Crystal, Symmetry, Case, Theory, Remark, Result, experiment
Ag3PuF8, C2/m, -, r2SCAN+U, -, volume 14.4 Å³/atom, -
Y5MgAu6, "Immm, No. 71", -, r2SCAN, -, width of hyperbolic range 0.00 eV; mean interband ε2 from 800 to 2500 nm 31, -
amorphous Ni51Ta24Zr14P11, -, -, r2SCAN, a learned potential made the glass, density 10.5 g/cm³, -
Ti3VCN3, "P4mm, No. 99", -, vdW-DF2, -, calculated band gap 0.00 eV, -
AgScMo2O8, "P-3m1, No. 164", -, r2SCAN, -, distance to the next valence band 0.00 eV, -
Y5Cu2Ga, "I4/mcm, No. 140", -, r2SCAN, -, resistivity times mean free path along worst axis 21.9 ×10⁻¹⁶ Ω m²; spin polarisation of current 1 %, -
IrNi, R-3m, -, HSE06, -, calculated band gap 0.00 eV, -
Zr6ZnSn2, "P-62m, No. 189", -, r2SCAN, -, width of hyperbolic range 0.00 eV; mean interband ε2 from 800 to 2500 nm 27, -
CsSbH2Cl8, "P-1, No. 2", "barium replacing cesium, chemical potentials set by the host's decomposition products", r2SCAN+rVV10 with HSE06 band edges, further charges may be stable, formation energy with Fermi level in mid gap 0.02 eV, -
trirutile-type MgTa2O6, -, -, r2SCAN, -, electron Frohlich coupling 3.19; electron polaron binding 292 meV; electron polaron mass 3.8 m_e; hole Frohlich coupling 3.20; hole polaron binding 293 meV; hole polaron mass 3.9 m_e, -
corundum-type Mg4Ta2O9, -, -, r2SCAN, -, electron Frohlich coupling 2.95; electron polaron binding 257 meV; electron polaron mass 2.6 m_e; mean longitudinal polar phonon 84 meV, -
tetragonal YNbO4, -, chlorine replacing oxygen, HSE06, -, transition level above valence band (+1/0) 3.97 eV; transition level below conduction band (+1/0) 1.49 eV; transition level above valence band (0/-1) 4.29 eV; transition level below conduction band (0/-1) 1.16 eV, -
NaZn(SO4)F, "C2/c, No. 15", -, r2SCAN+rVV10, -, magnetic moment 0.00 μB/atom, -
CsYbSe2, "P63/mmc, No. 194", -, r2SCAN+rVV10, -, bulk modulus 38 GPa, "bulk modulus = 45.8 GPa (powder, 295 K, synchrotron XRD in a diamond anvil cell)"
AgAuS2, "C2/m, No. 12", -, r2SCAN+rVV10, -, rms displacement along one axis at 0 K (Ag) 0.053 Å; rms displacement along one axis at 0 K (Au) 0.035 Å; rms displacement along one axis at 0 K (S) 0.052 Å, -
Sc2Pd3Ga, "P-3m1, No. 164", -, r2SCAN, -, states at the Fermi level 0.54 per eV per atom, -
TaIrGa, "P-62m, No. 189", -, r2SCAN, -, states at the Fermi level per eV per atom of its element (Ta 5d) 0.48; states at the Fermi level per eV per atom of its element (Ir 5d) 0.31; states at the Fermi level per eV per atom of its element (Ga 4s) 0.007; states at the Fermi level per eV per atom of its element (Ga 4p) 0.18, -
CaFeCoGe2, "I-4m2, No. 119", -, r2SCAN+SOC, -, "orbital moments (spins along c, Co) 0.071 μB; orbital moments (spins along a, Co) 0.062 μB", -
rutile TiO2, -, -, r2SCAN, doubtful, lowest optical phonon at the zone centre (negative if imaginary) 76.78 cm⁻¹, -
SrYNi10, "Pmmm, No. 47", -, r2SCAN, -, magnetic moment 0.36 μB/atom, -
ScTiC2, P63/mmc, -, r2SCAN, -, daylight through a 10 nm film 35 %; width of hyperbolic range 0.00 eV; mean interband ε2 from 800 to 2500 nm 7.0, -
Ti2Ir3In, "P4/mmm, No. 123", -, r2SCAN, -, mean interband ε2 from 800 to 2500 nm 32, -
α-Zr(SO4)2, -, -, r2SCAN, -, electron mass (along b) 0.72 m_e; electron mass (along c) 5.1 m_e; electron mass (along a) 30 m_e, -
SrZr4(PO4)6, R-3, Zr on Sr's site, r2SCAN with HSE06 band edges, -, unpaired electrons (charge +2) 0.00; unpaired electrons (charge +1) 1; unpaired electrons (charge 0) 2; unpaired electrons (charge -1) 1, -